{"formula": "Be4TeO7", "sg": "No. 216", "xc": "r²SCAN", "electron effective mass [m0]": 0.35}
{"formula": "phi-AgIn2", "sg": "No. 140", "case": "-0.5% biaxial strain parallel to (001)", "xc": "GGA-PBEsol", "intrinsic resistivity at 300 K [μΩ cm]": 9.8}
{"formula": "Ti5AlC3H", "sg": "No. 156", "xc": "r2SCAN+rVV10", "crystal density [g/cm3]": 4.38, "decomposition energy (negative if stable) [meV atom⁻¹]": 24, "cohesive energy [eV per atom]": 6.23, "DOS(E_F) [per eV per atom]": 0.43}
{"formula": "rock-salt potassium chloride", "experimental value": "highest zone-centre phonon = 145.4 cm⁻¹", "xc": "GGA-PBEsol", "remark": "without LO-TO splitting", "top zone-centre optical mode [cm^-1]": 139}
{"formula": "Pb2HgBr6", "sg": "No. 148", "xc": "HSE", "calculated energy gap [eV]": 3.23}
{"formula": "CdBe3Te4", "sg": "No. 121", "xc": "PET-MAD, harmonic (on a structure that the potential relaxed and DFT didn't)", "lowest zone-center optical phonon frequency (MLIP, imaginary shown as negative) [cm^-1]": 69, "highest Γ-point phonon frequency without LO-TO splitting (machine-learning potential) [cm^-1]": 474, "lowest phonon frequency at cell-doubling wavevectors from a machine-learning potential (negative if imaginary) [cm^-1]": 49, "most negative phonon frequency (MLIP, 0 if no imaginary modes) [cm^-1]": 0, "MLIP maximum phonon frequency [cm^-1]": 474, "average phonon frequency from a machine-learning interatomic potential [cm^-1]": 221}
{"formula": "K2BiIO6", "sg": "No. 148", "xc": "GGA-PBE", "heat of formation [eV per atom]": -1.02}
{"formula": "MgZnSe2", "sg": "No. 166", "case": "under +1.12% shear between [11-20] and [0001]", "xc": "r²SCAN", "strain energy E_s [meV atom⁻¹]": 0.260, "tangential stress [GPa]": 0.366}
{"formula": "CdAlSbTe", "sg": "No. 156", "xc": "r²SCAN", "total magnetic moment per atom [μB per atom]": 0.00}
{"formula": "Sc3GaN4", "sg": "No. 8", "xc": "GGA-PBEsol", "average distance d_avg from Ga to the 4 nearest atoms [Å]": 2.049, "average distance d_avg from Sc to the 4 nearest atoms [Å]": 2.126}
{"formula": "Ca2Rh3P", "sg": "No. 166", "xc": "linear response in PBEsol", "electron-phonon coupling constant λ": 0.53}
{"formula": "Mo2RhAl5", "sg": "P4/mmm", "xc": "r²SCAN", "compression modulus [GPa]": 165}
{"formula": "CaAl2HfO6", "sg": "No. 44", "xc": "GGA-PBEsol", "electron effective mass [m0]": 1.09}
{"formula": "La3Pd2Al7", "sg": "No. 166", "xc": "PBEsol with the coupling to phonons", "γ [mJ/(mol K²)]": 20.26}
{"formula": "rock-salt silver chloride", "case": "at p = 2 GPa", "experimental value": "AgCl (Fm-3m) at ambient pressure: band gap = 3.2 eV (indirect)", "xc": "GW (G0W0@PBE)", "calculated energy gap [eV]": 2.11}
{"formula": "KInTe2", "sg": "No. 140", "xc": "an independent-particle absorption spectrum (r2SCAN+rVV10, shifted to HSE06's gap)", "birefringence Δn at 589 nm": 0.373, "589 nm refractive index": 2.99, "calculated energy of the absorption threshold above the fundamental gap [eV]": 0.79}
{"formula": "K3Na2ThP3", "sg": "No. 12", "xc": "r2SCAN+rVV10", "crystal density [g/cm3]": 2.97, "decomposition energy (negative if stable) [meV atom⁻¹]": 39, "cohesive energy [eV per atom]": 3.15}
{"formula": "Y2InAl3", "sg": "No. 194", "xc": "r²SCAN", "solar-weighted absorptance of a planar surface [%]": 42, "localised surface plasmon Q factor (−ε_1/ε_2) for 633 nm light": 0.00, "optical reflectance for 633 nm light [%]": 54, "visible light transmittance of a film 10 nm thick [%]": 18, "absolute reflectance anisotropy between polarizations at 633 nm [points]": 5, "mean interband contribution to Im ε between 800 and 2500 nm": 32.9}
{"formula": "LiSH (lithium hydrosulfide)", "sg": "No. 9", "experimental value": "LiSH (P42/mmc): density = 1.38 g/cm³", "xc": "r2SCAN+rVV10", "crystal density [g/cm3]": 1.44, "decomposition energy (negative if stable) [meV atom⁻¹]": -27, "cohesive energy [eV per atom]": 3.22}
{"formula": "RbAgHfTe3", "sg": "No. 11", "xc": "r2SCAN+rVV10", "conduction-band density of states effective mass [m0]": 1.19, "effective electron mass m_n* in the direction of lowest mass [m0]": 0.26, "maximum directional electron effective mass [m0]": 21.67, "energy of the next band above the CBM at the same k-point, relative to the CBM [eV]": 0.36, "m*_DOS,h [m0]": 0.79, "m_h* along the lightest direction [m0]": 0.18}
{"formula": "Ca3HgO4", "sg": "P-3m1", "case": "temperature: 300", "xc": "Boltzmann equation in PET-MAD, on a structure that the potential relaxed and DFT didn't", "coherence (tunnelling) conductivity normalised to total κ_L at 300 K (BTE, MLIP force constants) [%]": 4, "fractional four-phonon scattering rate Γ_4/Γ_tot of heat-carrying phonons at 300 K from the Boltzmann transport equation (BTE) using an ML interatomic potential [%]": 5, "MLIP-BTE mean free path Λ_50 at 50% thermal conductivity accumulation at 300 K [nm]": 20.7}
{"formula": "Au3InSb2", "sg": "Cmcm", "xc": "r2SCAN+rVV10", "mean absorption cross section per unit volume of a small sphere in water at wavelengths from 700 to 1350 nm [μm² per μm³]": 2.4, "mean absorption cross section per unit volume of a small sphere in water at wavelengths from 400 to 700 nm [μm² per μm³]": 14.0}
{"formula": "HfSn3O8", "sg": "Pmmm", "case": "+4.5% biaxial strain in the (010) plane", "xc": "GGA-PBEsol", "strain energy E_s [meV atom⁻¹]": 68.99, "mean in-plane stress (negative in compression) [GPa]": 18.51}
{"formula": "LaCdZn3", "sg": "No. 63", "xc": "r²SCAN", "crystal density [g/cm3]": 7.12, "decomposition energy (negative if stable) [meV atom⁻¹]": 13, "cohesive energy [eV per atom]": 2.23, "DOS(E_F) [per eV per atom]": 0.46}